Simulation summary

Hf2WAu (space group P4/mmm); PBEsol; lowest optical phonon at the zone centre (negative if imaginary): 96.30 cm⁻¹
Ba2Nb5O9 (space group P4/mmm); r2SCAN; electron phonon coupling lambda: 0.21; three lowest branches share of lambda: 3 %; superconducting temperature: 0.00 K; superconducting temperature anisotropic: 1.7 K; Sommerfeld coefficient with phonon enhancement: 6.6 mJ/(K² mol of formula units); states of both spins at Fermi level: 0.15 per eV per atom
Na2Ca2Ta3O10 (space group I4/mmm); r2SCAN; shear modulus: 58.4 GPa; Young's modulus: 153 GPa; Poisson ratio: 0.31; density: 6.21 g/cm³; hydrostatic bulk modulus: 129 GPa
MoSnO4 (space group P213); r2SCAN; lowest optical phonon at the zone centre (negative if imaginary): 52.45 cm⁻¹; mean electronic relative permittivity: 4.339; long-wavelength refractive index (mean over directions): 2.083; birefringence (extraordinary less ordinary index): 0.000
Ca3BiMn4O12 (space group Pm); HSE06; calculated gap of one spin: 3.32 eV
AgAlF5 (space group Immm); r2SCAN; Curie Weiss temperature: -27 K
Mo2CrIr5 (space group Amm2); r2SCAN; elastic constant (C44): 175 GPa; elastic constant (C55): 164 GPa; elastic constant (C66): 168 GPa
Zr2AuAl2 (space group P4/mbm), (100) surface plane, 16.4 Å film; r2SCAN; mean distance to the nearest neighbour: 2.676 Å; distance between the film's outermost nuclei: 15.41 Å; shortest distance between two atoms: 2.522 Å
Bi3(TeO6)(BO3) (space group P63), on the r2SCAN structure; G0W0 from r²SCAN, plus r²SCAN's shift by spin-orbit coupling; calculated band gap: 4.06 eV
TaAlSi (space group Fdd2); r²SCAN+SOC; volume: 15.3 Å³/atom
rhombohedral Ca3SiO5 (space group R3m); r²SCAN + SOC; valence spin splitting: 0.00 meV; conduction spin splitting: 0.00 meV
PdTl2 (space group I4/mcm); r2SCAN; net moment: 0.00 μB/atom
TaMo4Si3 (space group I4/mcm); r2SCAN; permittivity at 633 nm (ε1): 0.68; permittivity at 633 nm (ε2): 23
α-GeSe (space group Pnma), +0.5% uniaxial strain along [010]; PBEsol; calculated smallest direct gap: 0.786 eV; vs lab value: unstrained GeSe (Pnma): smallest direct gap 1.15 eV (single crystal, room-temperature absorption)
ordered CuAlTe1.5Se0.5 (space group C2), electrons in the conduction band; HSE06 + SOC; highest power factor over relaxation time (with a coefficient of at least 100 microvolt per K, 300 K): 1.7 ×10¹⁰ W/(m K² s); highest power factor over relaxation time (with a coefficient of at least 100 microvolt per K, 600 K): 32 ×10¹⁰ W/(m K² s)
K2CeHo2S6 (space group C2/m); r²SCAN+rVV10; electron density of states mass: 36 m_e; effective density of conduction states at 300 K: 5.4e+21 per cm³; distance to the next conduction band: 0.15 eV; hole mass: 1.9 m_e; hole density of states mass: 4.8 m_e; effective density of valence states at 300 K: 2.6e+20 per cm³
Re4Si7 (space group Cm); r²SCAN + SOC (remark: The undoped crystal's own electrons and holes change the coefficient by 10 μV/K or more up to 10¹⁹ per cm³ at 300 K, up to 10²⁰ at 600 K and up to 10²⁰ at 900 K, and the second set's often at heavier doping and lower temperature too. Those values, of which some even have their sign reversed, hang on the overlap, and on giving electrons and holes the same relaxation time. HSE06 gives these bands a gap of 0.25 eV); undoped conductivity over relaxation time (best conducting, 300 K): 5.0 ×10¹⁸ per Ω m s; undoped conductivity over relaxation time (best conducting, 600 K): 8.4 ×10¹⁸ per Ω m s; undoped conductivity over relaxation time (best conducting, 900 K): 14 ×10¹⁸ per Ω m s; undoped conductivity over relaxation time (second, 300 K): 3.3 ×10¹⁸ per Ω m s; undoped conductivity over relaxation time (second, 600 K): 7.7 ×10¹⁸ per Ω m s; undoped conductivity over relaxation time (second, 900 K): 12 ×10¹⁸ per Ω m s
K3ScS3 (space group C2/m); HSE06; calculated band gap: 3.65 eV
YMgGaSn (space group Pmmm); r2SCAN; states at Fermi level with spin-orbit coupling: 0.38 per eV per atom
KSr2LaTe4 (space group P2/m); r²SCAN+rVV10; calculated band gap: 1.34 eV
KBaCuH4 (space group P21/m); r2SCAN; energy of formation: -0.40 eV/atom
monolayer α-In2Se3 (tetrahedral In down) on Zn(10-10); r²SCAN+rVV10; change of vacuum level on adding the sheet: 1.265 eV
CuAl2CrTi2S8 (space group Cm); r²SCAN+U and HSE06 (remark: signs depend on the cell's orientation); piezoelectric stress coefficient (e11): 0.16 C/m²; piezoelectric stress coefficient (e12): -0.05 C/m²; piezoelectric stress coefficient (e13): 0.00 C/m²; piezoelectric stress coefficient (e15): 0.09 C/m²; piezoelectric stress coefficient (e24): 0.01 C/m²; piezoelectric stress coefficient (e26): -0.21 C/m²
glassy (SiO2)0.663(GeO2)0.284(Na2O)0.053; r²SCAN+rVV10 (remark: a learned potential made the glass); harmonic heat capacity (500 K): 0.833 J/(g K); harmonic heat capacity (600 K): 0.881 J/(g K)
ordered Zn0.5Cd0.5Se0.25Te0.75 (space group C2); Stillinger-Weber (force field); shear modulus (Hill average): 23.25 GPa; Young's modulus (Hill average): 60.86 GPa; Poisson's ratio (Hill average): 0.309; longitudinal speed of sound in a polycrystal: 3.820 km/s; transverse speed of sound in a polycrystal: 2.009 km/s; elastic Debye temperature: 216.6 K
Ca3CdO4 (space group Imm2), (010) surface plane; r2SCAN; surface energy: 0.69 J/m2
Ca4BiNTe (space group Cmcm); r²SCAN + SOC (remark: The undoped crystal's own electrons and holes change the coefficient by 10 μV/K or more up to 10¹⁸ per cm³ at 900 K, and the second set's often at heavier doping and lower temperature too. Those values hang on the gap, and on giving electrons and holes the same relaxation time. r2SCAN usually makes a gap too narrow. HSE06 gives these bands a gap of 0.87 eV); undoped Seebeck coefficient (a, 300 K): -400 μV/K; undoped Seebeck coefficient (a, 600 K): -208 μV/K; undoped Seebeck coefficient (a, 900 K): -139 μV/K; undoped Seebeck coefficient (b, 300 K): 757 μV/K; undoped Seebeck coefficient (b, 600 K): 390 μV/K; undoped Seebeck coefficient (b, 900 K): 270 μV/K
LiCa3Si2N5 (space group C2/c); r2SCAN; mean electron mass: 1.00 m_e
BaYCuCoO5 (space group P4mm), at 300 K; r²SCAN+U; lattice thermal conductivity (a): 6.0 W/(m K); lattice thermal conductivity (b): 6.0 W/(m K); lattice thermal conductivity (c): 2.6 W/(m K)
Mg2FeO4 (space group Fd-3m); r²SCAN+U; wavelength (dip in reflectance): 570 nm; reflectance (dip in reflectance): 0.0 %
ordered Mg0.2Hg0.4Cd0.4Se (space group I-4m2); r²SCAN + SOC (remark: The undoped crystal's own electrons and holes change the coefficient by 10 μV/K or more up to 10¹⁸ per cm³ at 600 K and up to 10¹⁹ at 900 K, and the second set's often at heavier doping and lower temperature too. Those values, of which some even have their sign reversed, hang on the gap, and on giving electrons and holes the same relaxation time. r2SCAN usually makes a gap too narrow. HSE06 gives these bands a gap of 0.87 eV); undoped carriers of each sign (300 K): 5.2e+14 per cm³; undoped carriers of each sign (600 K): 1.5e+17 per cm³; undoped carriers of each sign (900 K): 1.4e+18 per cm³
Ca4Ni (space group Ibam); r2SCAN; plasma frequency: 2.83 eV; rms Fermi velocity: 3.78 ×10⁵ m/s; resistivity times mean free path: 24.9 ×10⁻¹⁶ Ω m²; lowest plasma frequency: 2.69 eV; highest plasma frequency: 3.06 eV; resistivity times mean free path along best axis: 22.1 ×10⁻¹⁶ Ω m²